In the lab, unstrained V2O5 (Pmmn) shows a highest zone-centre phonon of 992 cm⁻¹ (Raman spectroscopy). We ran PBEsol on B-V2O5 in C2/c (+1.5% shear strain between [001] and [010]) (remark: without LO-TO splitting) and found that its ω_max(Γ) is 945 cm⁻¹.
We ran r2SCAN on 6H-SiC(0001) contacted by CuTe and found that its areal energy density of the interface is 1.81 J m⁻².
We ran r2SCAN on RuAgF6 in R-3 and found that its average volume per atom is 14.4 Å^3/atom.
When Mg3ZnO4 in P3m1 is calculated with BLYP, the calculated band gap Eg is 2.28 eV.
We ran r²SCAN+rVV10 on Bi₂Y₂Sr₂P in I4/mmm and found that its shear modulus μ is 26.0 GPa, its modulus of elasticity in tension is 65.5 GPa, its Poisson ratio is 0.26, its crystal density is 5.67 g/cm^3, its modulus of hydrostatic compression is 45.3 GPa and its universal anisotropy index (5G_V/GR + KV/KR − 6) is 1.6.
We ran r²SCAN+rVV10 with HSE06 band edges on the orthorhombic Bi₂S₃(100)/tetragonal BaTiO₃(110) heterointerface and found that its VBO (Bi₂S₃ − BaTiO₃) is 0.990 eV.
When an ultrathin sheet of TaGeTe₄ in Cmc2₁ (1L nanosheet) is calculated with r²SCAN+D3(BJ), the E_form is -0.12 eV atom⁻¹.
When Ge₇Si in Cm is calculated with HISS+SOC, the average volume per atom is 22.1 Å^3/atom.
We ran PBEsol on RhLi in P-6m2 and found that its average volume per atom is 12.9 Å^3/atom.
When Au₅Ba₆Ge in Cmmm is calculated with r2SCAN, the average volume per atom is 32.1 Å^3/atom.
As measured, Sn3HgCs2S8 (P212121) has a band gap of 2.72 eV (orthorhombic). We ran LDA on Sn₃HgCs₂S₈ in P2₁2₁2₁ and found that its calculated band gap Eg is 1.29 eV.
We ran r²SCAN with spin–orbit coupling on Mg3Sb2 in P-3m1 (remark: The undoped crystal's own electrons and holes change the coefficient by 10 μV/K or more up to 10¹⁸ per cm³ at 600 K and up to 10¹⁹ at 900 K, and the second set's often at heavier doping and lower temperature too. Those values, of which some even have their sign reversed, hang on the gap, and on giving electrons and holes the same relaxation time. r2SCAN usually makes a gap too narrow. HSE06 gives these bands a gap of 0.48 eV) and found that its intrinsic Seebeck coefficient along the a axis at 300 K is -610 μV/K, its intrinsic Seebeck coefficient along the a axis at 600 K is -412 μV/K, its intrinsic Seebeck coefficient along the a axis at 900 K is -330 μV/K, its thermopower S (undoped, c direction, 300 K) is 228 μV/K, its thermopower S (undoped, c direction, 600 K) is 73 μV/K and its thermopower S (undoped, c direction, 900 K) is 24 μV/K.
When Al₁₅ZrTb₄ in R-3m is calculated with r2SCAN, the shear modulus μ is 67.5 GPa, the modulus of elasticity in tension is 161 GPa, the Poisson ratio is 0.19, the crystal density is 5.02 g/cm^3, the modulus of hydrostatic compression is 86.2 GPa and the universal anisotropy index (5G_V/GR + KV/KR − 6) is 0.09.
We ran r²SCAN with HSE06 band edges on amorphous ZrO₂ covered by crystalline W₃Mo, interfacial oxygen 4.5 nm⁻² (remark: a learned potential made the glass; doubtful) and found that its barrier height ΦBp is 3.756 eV.
We ran r²SCAN with spin–orbit coupling on valence-band holes in hexagonal La₂O₃ and found that its Seebeck coefficient (1e+18 cm⁻³ doping, 600 K) is 835 μV/K, its Seebeck coefficient (1e+19 cm⁻³ doping, 600 K) is 637 μV/K, its Seebeck coefficient (1e+20 cm⁻³ doping, 600 K) is 439 μV/K and its Seebeck coefficient (1e+21 cm⁻³ doping, 600 K) is 243 μV/K.
We ran HSE06 on the H-Y pair (Hᵢ–Y_{Hf}) in ZrHfO₄ in Pc (ordered alloy structure) (remark: the host may rearrange around Y_Hf(+1)) and found that its binding energy (positive if bound) for Fermi level at the host's own trapped hole's level is -0.06 eV.
We ran HSEsol on GaZn₈Mg₃Te₁₂ in P1 and found that its E_form is -0.63 eV atom⁻¹.
When CoZr₁₀Sb₅ in I422 is calculated with r2SCAN, the elastic constant C11 is 229 GPa, the elastic constant C12 is 92.4 GPa, the elastic constant C13 is 64.3 GPa, the elastic constant C33 is 181 GPa, the elastic constant C44 is 45.4 GPa and the elastic constant C66 is 82.3 GPa.
We ran r2SCAN on CrK₂As₂ in Ibam and found that its magnetic transition temperature from mean-field theory (MFT) is 1380 K, its paramagnetic Curie temperature θp is 1380 K and its spin-wave bandwidth is 607 meV.
We ran r2SCAN on WNbZr in Imma and found that its average volume per atom is 19.3 Å^3/atom.
When tri-alpha-PbO2-type Ta₂ZnO₆ is calculated with HSE06 with spin-orbit coupling where it matters, at 300 K, the conduction-band DOS effective mass from HSE06 is 3.73 m₀.
When C8H26Al2N4 in P-1 is calculated with LDA, the hole effective mass (harmonic mean over directions) is 2.766 m₀.
We ran r²SCAN with HSE06 band edges on a Co atom occupying a Sn lattice site in SnMgN₂ in Pna2₁ and found that its E_CBM - E(2+/1+) is 2.12 eV, its E(1+/0) - E_VBM is 1.03 eV, its E_CBM - E(1+/0) is 1.24 eV and its E(0/1-) - E_VBM is 1.78 eV.
When GaS in P-6m2 is calculated with r²SCAN and r²SCAN+rVV10, the maximum polar-mode LO frequency ωLO is 359 cm⁻¹.
When CuLaO₃ in P4/mbm is calculated with r2SCAN, the hull distance is 14 meV atom⁻¹, the atomization energy per atom is 5.52 eV atom⁻¹ and the crystal density is 7.29 g/cm^3.
When AlMn₃B₄ in Pmmm (+1% equibiaxial strain in (001)) is calculated with PBEsol+DMFT, the largest paramagnetic-state d-shell local moment at long times is 1.370 μ_B and the largest instantaneous d-shell magnetic moment is 2.223 μ_B.
When CoNiSn2 in P21/m is calculated with HSE06, the E_form is 0.17 eV atom⁻¹.
When Heusler AlNi₂Ti (+0.8% equibiaxial strain in (001)) is calculated with LDA, the average volume per atom is 12.1 Å^3/atom.
When NpCa₂LiSe₄ in P2/m is calculated with r²SCAN+rVV10, the Np local moment is 3.71 μ_B.
When TlSrTeBr in R3m is calculated with r²SCAN+rVV10, the zz component of the Te electric-field-gradient tensor in its principal axis system is 2.79 ×10²¹ V/m², the η of the EFG at Te is 0.00, the zz component of the Br electric-field-gradient tensor in its principal axis system is -2.39 ×10²¹ V/m², the η of the EFG at Br is 0.00, the Br quadrupolar coupling constant CQ (absolute value) is 17.8 MHz and the highest-frequency Br NQR line is 8.92 MHz.
We ran r²SCAN with HSE06 band edges on As on Si's site in chalcopyrite BeSiAs2 in I-42d (in the growth that favours it most) and found that its formation energy at the VBM for charge state +1 is -0.01 eV, its formation energy at the VBM for charge state 0 is 1.05 eV and its formation energy at the VBM for charge state -1 is 2.56 eV.
We ran r2SCAN on AlPtTb in Pnma and found that its E_form is -1.25 eV atom⁻¹.